Computed values

LaTiS3 (space group Pnma) was studied in HSE06, where its theoretical smallest direct gap equals 1.25 eV.
Within N12, hexagonal SrZnOTe (space group P6_3mc) is found to have an effective mass of electrons of 0.19 m0.
Within r2SCAN + SOC, electron transport in double perovskite Sr2YTaO6 is found to have a 600 K Seebeck coefficient when doped to 1e+18 carriers per cubic centimeter of -647 μV/K, a 600 K Seebeck coefficient when doped to 1e+19 carriers per cubic centimeter of -451 μV/K, a 600 K Seebeck coefficient when doped to 1e+20 carriers per cubic centimeter of -271 μV/K and a 600 K Seebeck coefficient when doped to 1e+21 carriers per cubic centimeter of -135 μV/K.
Within r2SCAN, Rh2FeGa (space group P4/mmm) is found to have a real part ε1 of the complex permittivity for 633 nm light of 6.5 and an absorptive part ε2 of the complex permittivity for 633 nm light of 32.
Within rVV10+SOC, hexagonal BaGe2 (space group P6/mmm) is found to have a heat of formation of -0.51 eV/atom.
Within HSE06+D3, SrC2 (space group Cmce) is found to have a heat of formation of -0.04 eV/atom. In the lab, SrC2 (tetragonal, I4/mmm) shows a formation enthalpy of -84.5 kJ/mol (298 K).
Within r2SCAN, tetragonal ErMn2Ge2 (space group I4/mmm) (remark: 4f moments left out) is found to have a net spin moment of 0.00 μB/atom.
Within r2SCAN, hexagonal Y2TaB6 (space group P6/mmm) is found to have a colour parameter L* of 74, a color coordinate a* of 0.00, a yellowness (b*) of 4 and a chroma in the CIE L*a*b* colour space of 4.
Within r2SCAN, tetragonal Pb2EuAtF5 (space group P4/nmm) is found to have a local magnetic moment on Eu of 6.82 μB.
Y2W4Ni3C3 (space group C2/c) was studied in r2SCAN, where its volume magnetization μ0M equals 0.094 T and its P(EF) equals -3 %.
Electrons in ScBr3 (space group R-3) was studied in HSE06 + SOC, where its maximum power factor divided by relaxation time at room temperature equals 24 ×10¹⁰ W/(m K² s), its maximum power factor divided by relaxation time at 600 K equals 31 ×10¹⁰ W/(m K² s) and its maximum power factor divided by relaxation time at 900 K equals 30 ×10¹⁰ W/(m K² s).
Within DD-RSH-CAM, Mg on Sb's site in Sb2Se3 (space group C2/m) (site 4i at 0.3 0 0.86) is found to have an acceptor ionization energy (0/−1) of 0.00 eV and a (0/−1) defect level below the bottom of the conduction band of 0.73 eV.
rhombohedral ordered Hg0.4Mg0.6S (space group R3m) was studied in optB86b-vdW, where its theoretical VBM–CBM gap equals 0.90 eV.
Within r2SCAN, orthorhombic V5Fe6Ga (space group Immm) is found to have a ρλ product along the least favorable axis of 15.7 ×10⁻¹⁶ Ω m² and a degree of transport spin polarisation of 18 %.
BiCdS2Br (space group C2/m) was studied in r2SCAN + SOC, where its thermoelectric power of the undoped crystal along its lowest-resistivity direction at 900 K equals -521 μV/K, its intrinsic Seebeck coefficient along the second most conductive axis at 900 K equals 877 μV/K and its 900 K undoped thermopower along the axis of third-highest σ equals 374 μV/K.
NiPt(BO3)2 (space group R-3) was studied in HSE06, where its theoretical VBM–CBM gap equals 3.90 eV.
Within HSE06, In4PAsSb2 (space group R3m) is found to have a theoretical VBM–CBM gap of 0.00 eV.
Within HSE06, trigonal Li3CmAs2 (space group P-3m1) is found to have a theoretical spin-resolved band gap (one channel) of 1.51 eV.
The (100) surface of RhO2 (space group P42/mnm) (ending in O over Rh) was studied in r2SCAN, where its E_surf equals 1.86 J m⁻².
Within PBEsol, LiCa3YMg3S8 (space group R-3m) is found to have a K0 of 65 GPa.
Within r2SCAN, Ca2PdAs2 (space group C2/m) is found to have a rigidity modulus of 32.0 GPa, a Young modulus of 82.0 GPa, a Poisson's ratio of 0.28, a volumetric mass density of 5.00 g/cc, a bulk modulus under hydrostatic loading of 59.0 GPa and a universal elastic anisotropy index of 0.66.
orthorhombic MgCd3Te2Se2 (space group Cmm2) was studied in r2SCAN, where its heat of formation equals -0.79 eV/atom.
Within r2SCAN+U, the (10-10) face of trigonal ZnNiPdF6 (space group P-31c) (terminated by ZnF2 (out of ZnNiF4) over NiF2 (out of ZnNiF4) and Pd2F4) is found to have an ESS − EV (filled surface states) of 0.22 eV, a surface LUMO depth below the bulk conduction band minimum of 0.61 eV and an isotropic surface stress f (tensile positive) of 0.8 N/m.
monoclinic Nb2O5 (space group C2/m) (under uniaxial strain of +0.8% in the [100] direction) was studied in PBEsol, where its V/N equals 17.8 Å^3/atom. Measurements on unstrained Nb2O5 (C2/m) find a volume of 14.64 Å³/atom (diffraction).
cubic ordered In0.75Al0.25Sb (space group P-43m) was studied in r2SCAN+rVV10, where its (Vxx − Vyy)/Vzz at the Sb site equals 0.00, its magnitude of e²qQ/h at the Sb site equals 33.6 MHz and its highest NQR transition frequency for Sb equals 10.1 MHz.
Within r2SCAN, tetragonal SrCoNiGe2 (space group I-4m2) is found to have a heat of formation of -0.45 eV/atom.
Within HSE06, Ti substituting for V in VRuPtNi (space group Pmmm) (1 in 8) is found to have a DOS near EF (about ±0.4 eV) of 0.617 states/eV per atom.
The complex formed by Y replacing Hf and Nb replacing Hf in m-HfO2 was studied in PBE0, where its (+1/0) defect level above the top of the valence band equals 0.66 eV, its acceptor ionization energy (0/−1) equals 4.40 eV and its (−1/−2) defect level above the top of the valence band equals 5.15 eV.
The (110) face of monoclinic LaNb2O6 (space group C2/m) (thickness t = 11.0 Å) was studied in r2SCAN, where its mean nearest-neighbour (NN) spacing equals 1.950 Å, its distance between the top and bottom atomic planes of the slab equals 10.06 Å and its shortest interatomic distance d_min equals 1.797 Å.
Within r2SCAN+rVV10, cubic K6SnI8 (space group Fm-3m) is found to have a Pugh ratio (K/G) of 1.92, a longitudinal sound velocity vL of 2.45 km s⁻¹, a shear-wave speed cs of 1.36 km s⁻¹, an average acoustic velocity of 1.51 km s⁻¹, a TD of 127 K and a theoretical minimum κL of 0.23 W/(m·K).
Within r2SCAN+rVV10, hexagonal ordered Ba0.25Ca0.75S (space group P6_3/mmc) is found to have a convex hull distance ΔE_hull of 40 meV atom⁻¹, an E_coh of 5.08 eV/atom and a volumetric mass density of 3.22 g/cc.
Within r2SCAN, tetragonal ordered Cd0.2Zn0.8Se (space group I-4m2) is found to have a net spin moment of 0.00 μB/atom.